First-principles data

| compound | symmetry | system | theory | remark | result | observed |
|---|---|---|---|---|---|---|
| GaAlPt2Ti2Li2 | P4mm, #99 | - | TM | - | density of states within about 0.4 eV of the Fermi level 0.476 states/eV per atom | - |
| EuPdSi3 | I4mm | - | r²SCAN | - | energy of formation -0.6 eV/atom | - |
| PbTaNbO6 | P-31c | - | r²SCAN | - | computed band gap 2.7 eV | - |
| InCoFeTi | F-43m, #216 | - | r²SCAN | - | volume 14 Å³/atom | - |
| ordered IrGa0.5Al0.5 | P4/mmm, #123 | - | r²SCAN | - | electrons per atom (filled shells, Al 3p) 2.1; band centre from the Fermi level (filled shells, Al 3p) -5.82 eV | - |
| cubic Si3N4 | - | under uniaxial strain of +0.8% in the [001] direction | PET-OMAD-S (machine-learned potential) | - | mean lattice thermal conductivity at 300 K 110.3 W/(m K); lattice thermal conductivity across the c axis at 300 K 110.7 W/(m K); lattice thermal conductivity along the c axis at 300 K 109.5 W/(m K); mean lattice thermal conductivity at 300 K with a single isotope of each element 113.7 W/(m K) | unstrained Si3N4 (P63/m): thermal conductivity = 69 W/(m K) (in the basal plane, 300 K), thermal conductivity = 180 W/(m K) (along c, 300 K); unstrained Si3N4 (β, P63/m): thermal conductivity = 0.3 W/(cm K) (ceramic, 298 K, hot-pressed) |
| chalcopyrite InAgSe2 | - | XPS Ag 3d5/2 signal | HSE06 | - | binding energy from the valence band top 365.09 eV | - |
| AlGaN2 (0001) covered by MgB2 | - | - | r²SCAN with HSE06 band edges | this method failed its lab check | electron barrier 1.37 eV; hole barrier 2.82 eV | - |
| monoclinic ZrO2 | P21/c, #14 | Ca on the Zr site | HSE06 | the host may rearrange around Ca_Zr(0) | transition level above valence band (0/-2) 1.26 eV; transition level below conduction band (0/-2) 3.95 eV | - |
| ZrCo2Ge4O12 | P4/nbm, #125 | - | r²SCAN+U | - | energy of formation -2.1 eV/atom | - |
| ZnCuY | P-62m, #189 | - | PET-MAD-S 1.6 (machine-learned potential) | without LO-TO splitting | top optical phonon 179 cm-1 | - |
| V3CSb | Cmcm, #63 | - | r²SCAN | - | mean Bader charge (V) 1.01 e; mean Bader charge (C) -1.92 e; mean Bader charge (Sb) -1.10 e | - |
| Zn3WN4 | Pmn21 | interstitial Zn | r²SCAN with HSE06 band edges | further charges may be stable | zero phonon line (hole capture at charge +1) 2.66 eV; relaxation energy (hole capture at charge +1) 0.55 eV; mean phonon energy (hole capture at charge +1) 59 meV; lower bound on the Huang Rhys factor (hole capture at charge +1) 9.3; classical barrier to nonradiative capture (hole capture at charge +1) 2.06 eV; emission peak if radiative (hole capture at charge +1) 2.12 eV | - |
| Co2LaB2 | I4/mmm, #139 | gap: HSE06, wavelength: 365, period: 100, width: 30, height: 150 | r²SCAN, with independent particles | - | film's refractive index n at 365 nm 2.75; film's extinction coefficient k at 365 nm 2.17 | - |
| Al5Au2Sr | Immm, #71 | - | PBEsol with spin–orbit coupling | - | plasma energy 4.6 eV; root mean square Fermi speed 0.73 ×10⁶ m/s; states of both spins at Fermi level 0.29 per eV per atom; electron phonon coupling lambda 0.37; transport electron phonon coupling 0.35; phonon energy below which half of the transport coupling lies 16 meV | - |
| ordered HfSe1.25Te0.75 | Pm, #6 | neutral Te self-interstitial, 24-site supercell, all Δμ = 0 relative to the elemental phases | rVV10 | - | defect formation energy 2.7 eV | - |